Simulation summary

## GeICl (#156)
the Bethe-Salpeter equation (on r2SCAN's bands) results
BSE binding energy of the lowest singlet exciton: 0.187 eV

## ordered Cd₀.₂₅Hg₀.₇₅S (#8)
PET-OMAD-S (machine-learned potential) results
bulk modulus B: 59 GPa

## LaBeH₅ (#44)
r2SCAN results
mass per unit volume: 4.21 g/cm3
formation energy with respect to competing phases: 0 meV/atom
D(EF): 0.04 per eV per atom

## RbO₃Br (#160)
MACE-MPA-0 (machine-learned potential) results
remark: doubtful: it relaxed to a cell whose proportions differ from the given one's by over 8%
bulk modulus B: 17 GPa

## MgBe₂Cl₆ (#21)
r2SCAN results
magnetic moment per atom: 0.0 μB/atom

## Cd₃SnSe₄ (#123)
LAK results
remark: doubtful: it includes the strain energy of another functional's geometry
ΔHf: -0.5 eV/atom

## strontium tellurite (#14)
HSE06 results
computed bandgap: 5.0 eV

## ZrRu3C (Pm-3m)
phonons alone in PBEsol, at 300 K results
electron mean free path at room temperature: 21.3 nm

## antiperovskite Sc₃SnC
LDA results
mean atomic volume: 17 Å³/atom

## Sr₂BiNbO₆ (#146)
r2SCAN, at 0 K, by one route results
spontaneous polarization Ps: 75.1 μC cm⁻²

## KAuTe (Pmma)
r2SCAN results
ΔHf: -0.8 eV/atom

## PbFCl-type BaFBr
PBEsol results
bulk modulus B: 43 GPa
observed: bulk modulus = 38 GPa

## As2O3 (Fdd2), gap: HSE06, wavelength: 589, thickness: 500
r2SCAN+rVV10 with independent particles and HSE06's gap, at 589 nm results
real part of the refractive index at 589 nm (provided the direct gap exceeds the photon energy): 1.87
birefringence at 589 nm (if below the direct band gap): 0.113

## LaGdPt (#62)
r2SCAN results
ΔHf: -0.9 eV/atom

## MgAl₂As₂Se₂S₂ (#164), temperature: 300
r2SCAN+rVV10 results
lattice thermal conductivity along the most conductive direction at room temperature (dispersion-corrected r2SCAN): 25.5 W/m-K
isotopically pure average lattice thermal conductivity at room temperature (r2SCAN, BTE): 18.27 W/m-K
proportion of heat-carrying phonon scattering due to four-phonon interactions in an r2SCAN BTE calculation at room temperature: 9 %
cutoff MFP giving half of the total lattice thermal conductivity at room temperature by the BTE with the r2SCAN meta-GGA: 69.5 nm
κL along a at room temperature (BTE, r2SCAN): 25.54 W/m-K
b-axis lattice thermal conductivity at room temperature from the Boltzmann transport equation with r2SCAN: 25.54 W/m-K

## strontium pyrotantalate (#36)
r2SCAN+rVV10 results
mean atomic volume: 14 Å³/atom
observed: volume = 13.84 Å³/atom (diffraction)

## Na3AgS2 (Ibam)
r2SCAN results
magnetic moment per atom: 0.0 μB/atom

## LiCuBr₂ (#115)
PBE+D3(BJ) results
min. optical phonon freq. at Γ (imag. as negative): 75.87 cm^-1
average high-frequency dielectric constant: 4.075
long-wavelength index of refraction (isotropic average): 2.019

## YbNi₂H₇ (#191)
r2SCAN results
largest atomic magnetic moment: 0.32 Bohr magnetons
magnetisation μ0M: 0.00 T
abs((N_↑ − N_↓)/(N_↑ + N_↓)) at EF: 0.0 %
FM stabilisation energy against the most favourable competing order: -11 meV per magnetic atom

## LiCuGa₂Se₄ (#82)
r2SCAN results
magnetic moment per atom: 0.0 μB/atom

## ScV₂B₆ (#166)
r2SCAN results
ΔHf: -0.8 eV/atom

## NbOCl₃·H₂O (#11)
r2SCAN results
mean atomic volume: 19 Å³/atom

## Lu(SeO3)F (P21/m)
HSE06 results
computed minimum direct band gap: 5.64 eV
mass per unit volume: 5.50 g/cm3
formation energy with respect to competing phases: -26 meV/atom

## CsNa₂Ag₃P₂ (#166)
HSE06 results
computed minimum direct band gap: 1.16 eV